{"formula": "benitoite-type BaSi₄O₉", "xc": "DFT (r2SCAN)", "average static dielectric constant": 7.8, "mean polar optical phonon energy [meV]": 62, "mean energy of the phonon modes ⟨Eph⟩ [meV]": 65}
{"formula": "MgF2", "sg": "Pbcn", "experiment": "MgF2 (P42/mnm): static permittivity 5.5", "xc": "DFT (r2SCAN)", "average static dielectric constant": 5.3, "mean polar optical phonon energy [meV]": 68, "mean energy of the phonon modes ⟨Eph⟩ [meV]": 41}
{"formula": "chalcopyrite CuAlSe2", "sg": "I-42d", "experiment": "static permittivity 8.28 (in the basal plane, polarised infrared reflectivity)", "xc": "DFT (r2SCAN)", "average static dielectric constant": 8.9, "mean polar optical phonon energy [meV]": 41, "mean energy of the phonon modes ⟨Eph⟩ [meV]": 23}